DFT results

Experiment gives CsMnF4 (P4/nmm) a volume of 16.66 Å³/atom (diffraction). CsMnF₄ [Pbam] was studied in r²SCAN+U, where its volume equals 17 Å³/atom.